Calculated properties

hybrid DFT (HSE06) predicts that Cs2Hg2TeS2 [Amm2] has a calculated minimum direct band gap of 2.97 eV and a calculated band-gap energy (incl. SOC) of 2.77 eV.
hybrid DFT (HSE06) predicts that orthorhombic yttrium ultraphosphate has a calculated minimum direct band gap of 7.69 eV and a calculated band-gap energy (incl. SOC) of 7.69 eV.
hybrid DFT (HSE06) gives Ti<sub>3</sub>GeO<sub>7</sub> [P2<sub>1</sub>/m] a calculated minimum direct band gap of 3.28 eV and a calculated band-gap energy (incl. SOC) of 2.94 eV.
hybrid DFT (HSE06) predicts that Rb<sub>4</sub>NiF<sub>6</sub> [R-3c] has a calculated minimum direct band gap of 6.08 eV.
hybrid DFT (HSE06) gives Cs3AgF6 [I4/mmm] a calculated minimum direct band gap of 2.19 eV and a calculated band-gap energy (incl. SOC) of 2.07 eV.
hybrid DFT (HSE06) predicts that Cs2RbK3H6 [C2/m] has a calculated minimum direct band gap of 3.71 eV and a calculated band-gap energy (incl. SOC) of 3.65 eV.
DFT (r2SCAN) gives Rb<sub>2</sub>SiP<sub>4</sub>O<sub>13</sub> [P-1] a calculated minimum direct band gap of 6.21 eV.
hybrid DFT (HSE06) gives CsRb2Cd2Cl7 [I4/mmm] a calculated minimum direct band gap of 4.42 eV and a calculated band-gap energy (incl. SOC) of 3.89 eV.
hybrid DFT (HSE06) gives CoSb<sub>2</sub>O<sub>3</sub>Cl<sub>2</sub> [P-1] a calculated minimum direct band gap of 3.83 eV and a calculated band-gap energy (incl. SOC) of 3.77 eV.
When HgCl (I4/mmm) is measured, the band gap is 3.5 eV. hybrid DFT (HSE06) gives calomel (dimercury dichloride) a calculated minimum direct band gap of 3.93 eV, a calculated band-gap energy (incl. SOC) of 3.32 eV and a calculated minimum direct band gap with spin-orbit coupling of 3.98 eV.
GW (G0W0 from r2SCAN) gives NdSBr [P2<sub>1</sub>/c] (remark: 4f levels left out) a calculated minimum direct band gap of 4.28 eV, a quasiparticle renormalization factor Z at the VBM of 0.77 and a Z(CBM) of 0.81.
r2SCAN+rVV10 gives CsPrTiSe4 [P21/m] (remark: 4f levels left out) a calculated minimum direct band gap of 2.05 eV.
hybrid DFT (HSE06) predicts that AgReCl<sub>4</sub> [P-1] has a calculated minimum direct band gap of 2.56 eV.
hybrid DFT (HSE06) predicts that C<sub>2</sub>H<sub>9</sub>BKN [P2<sub>1</sub>/c] has a calculated minimum direct band gap of 5.12 eV and a calculated band-gap energy (incl. SOC) of 5.02 eV.
r2SCAN+rVV10 predicts that Na<sub>2</sub>PbHfCl<sub>8</sub> [P2/m] has a calculated minimum direct band gap of 2.87 eV and a calculated band-gap energy (incl. SOC) of 2.67 eV.
hybrid DFT (HSE06) gives Li2ZnN2H2 [Pbcn] a calculated minimum direct band gap of 3.18 eV and a calculated band-gap energy (incl. SOC) of 3.18 eV.
hybrid DFT (HSE06) gives TlAl(CO<sub>3</sub>)<sub>2</sub> [R-3] a calculated minimum direct band gap of 5.54 eV.
hybrid DFT (HSE06) gives Li<sub>2</sub>InGaSi<sub>2</sub>Te<sub>2</sub>Se<sub>6</sub> [P1] a calculated minimum direct band gap of 2.69 eV and a calculated band-gap energy (incl. SOC) of 2.55 eV.
hybrid DFT (HSE06) gives orthorhombic strontium cerium oxide a calculated minimum direct band gap of 4.25 eV.
hybrid DFT (HSE06) gives Tl3Pr2DyTe6 [C2/m] (remark: 4f levels left out) a calculated minimum direct band gap of 1.73 eV, a calculated band-gap energy (incl. SOC) of 0.83 eV and a calculated minimum direct band gap with spin-orbit coupling of 1.53 eV.
r2SCAN+rVV10 gives Na<sub>2</sub>BaH<sub>4</sub> [Cmcm] a calculated minimum direct band gap of 3.29 eV.
hybrid DFT (HSE06) predicts that FeSc<sub>2</sub>PuO<sub>8</sub> [Cmmm] has a calculated minimum direct band gap of 2.56 eV.
In experiments on ZnSnSb2 (I-42d), the band gap is 0.4 eV. hybrid DFT (HSE06) predicts that ZnSnSb2 [I-42d] has a calculated minimum direct band gap of 0.48 eV.
hybrid DFT (HSE06) predicts that C<sub>10</sub>H<sub>12</sub>O<sub>4</sub> [P2<sub>1</sub>/c] has a calculated minimum direct band gap of 7.05 eV and a calculated band-gap energy (incl. SOC) of 6.99 eV.